Hf3Pt4Si4 [Immm] by r2SCAN meta-GGA → reflectivity (450 nm) 45 %, reflectivity (550 nm) 46 %, reflectivity (633 nm) 49 %, reflectivity (650 nm) 50 %
AlSiSe3 [P-31m] by diffusion Monte Carlo on cohesion (with LDA's fixed nodes) → atomisation energy per atom calculated with diffusion QMC 3.94 eV per atom
YSc3C2S2 [P3m1] by r2SCAN meta-GGA → ΔEf -1.57 eV per atom
2D heterostructure PtSe2/PtS2 by r2SCAN+rVV10 with HSE06 band edges (remark: this method failed a lab check: barrier for holes) → valence-band edge of PtS2 above that of PtSe2 -0.990 eV
CoP [Pnma] by r2SCAN meta-GGA → product of resistivity and electron mean free path along the least favourable axis 16.9 ×10⁻¹⁶ Ω m², transport spin polarization 23 %
film of LuMg (111) on ZrCl2 (0001) by r2SCAN+rVV10 → closest atomic contact across the interface 2.67 Å, interfacial dipole energy -0.49 eV
RbClF [I4/mmm] by PBEsol+D3(BJ) → minimum optical phonon frequency ω_min at the Γ point (imaginary modes negative) 39.68 cm^-1
Pb3Sn2GeTe6 [C2/m] by r2SCAN+rVV10 → calculated band gap Eg 0.52 eV
AgGaSiSe4 [I-4] by PET-OMAD-S (machine-learned potential) → minimum optical phonon frequency ω_min at the Γ point (imaginary modes negative) 48.51 cm^-1
La2Rh3PdGa4 [P-4m2] by r2SCAN meta-GGA → mean net atomic charge of La from Bader analysis 1.60 e, mean net atomic charge of Rh from Bader analysis -1.06 e, mean net atomic charge of Pd from Bader analysis -0.74 e, mean net atomic charge of Ga from Bader analysis 0.18 e
K2CaCeO4 [P2/m] by r2SCAN meta-GGA → principal EFG component Vzz at the Ca site 3.13 ×10²¹ V/m², asymmetry parameter of the electric field gradient at Ca 0.29, Ca NQCC (absolute value) 3.09 MHz, frequency of the uppermost Ca NQR line 0.656 MHz, principal EFG component Vzz at the Ce site 21.1 ×10²¹ V/m², asymmetry parameter of the electric field gradient at Ce 0.26
NiInTeO6 [P42nm], at 600 K by r2SCAN+U → lattice thermal conductivity κL 4.1 W m-1 K-1, lattice contribution to thermal conductivity in the isotopically pure limit 4.2 W m-1 K-1, lattice thermal conductivity of a polycrystal with 100 nm grains 3.5 W m-1 K-1, lattice thermal diffusivity αL 1.2 mm²/s, CV 3.36 MJ/(m³ K), heat-capacity-weighted anharmonic phonon linewidth as a percentage of frequency 3.1
film of MgH2 (100) on AgAlTe2 (110) by r2SCAN+rVV10 → W_sep 0.57 J/m², closest atomic contact across the interface 1.69 Å, interfacial dipole energy -0.73 eV
LiInTe2 [P-3m1] by HSE06 hybrid DFT → calculated direct gap Eg,dir 1.506 eV, hole effective mass (harmonic mean over directions) 0.336 m₀, Voigt–Reuss–Hill shear modulus 13.91 GPa, isotropic Young's modulus in the Voigt–Reuss–Hill (VRH) scheme 36.81 GPa, elastic constant C11 69.86 GPa, elastic constant C12 32.23 GPa; vs experiment: LiInTe2 (tetragonal, I-42d): band gap = 1.5 eV (direct)
BiNiO(AsO4) [P-1], (100)-oriented surface, outermost layer BiO, subsurface O by r2SCAN+U → shift of the outer Bi atoms toward the vacuum, relative to the slab midplane -0.11 Å, shift of the outer O atoms toward the vacuum, relative to the slab midplane 0.00 Å
MoSi2-type Ti2Pd [I4/mmm], biaxially strained by -0.75% in the (110) plane by WC → DOS near EF (about ±0.2 eV) 0.629 states/eV per atom, average vF 4.112 10⁵ m/s
K2Ag2ThS4 [C2/m] by SevenNet-0 (machine-learned potential) → minimum optical phonon frequency ω_min at the Γ point (imaginary modes negative) 50.15 cm^-1
YRuPdGe2 [I-4m2] by r2SCAN meta-GGA → ΔEf -0.75 eV per atom
V2Mo15In2 [P4/mmm] by r2SCAN meta-GGA → ΔEf 0.02 eV per atom
ZrTi3N4O2 [Cm] by HSE06 hybrid DFT (remark: doubtful: the cell and its end members may not have kept one structure) → E_mix (ref. Ti2N2O and Zr2N2O, both C2/m) -3.779 meV/atom
HoSbO4 [P-1] by HSE06 hybrid DFT (remark: 4f levels left out) → calculated direct band gap 4.43 eV, calculated band-gap energy (incl. SOC) 4.35 eV
rocksalt InSe, +1% axial strain in the [001] direction by HSE06 hybrid DFT (remark: without LO-TO splitting) → highest phonon wavenumber at q = 0 (without LO–TO splitting) 93 cm^-1; vs experiment: unstrained InSe (gamma (layered), R3m): highest zone-centre phonon = 227 cm⁻¹ (Raman)
Sr3MgIn [Cmcm] by r2SCAN+rVV10 → total magnetic moment per atom 0.00 μB per atom
Zr6AlAs2 [P-62m] by DFT (PBEsol) → DOS near EF (about ±0.4 eV) 0.574 states/eV per atom, Voigt–Reuss–Hill shear modulus 66.84 GPa, isotropic Young's modulus in the Voigt–Reuss–Hill (VRH) scheme 170.6 GPa, elastic constant C11 220.5 GPa, elastic constant C12 92.71 GPa, elastic constant C13 86.29 GPa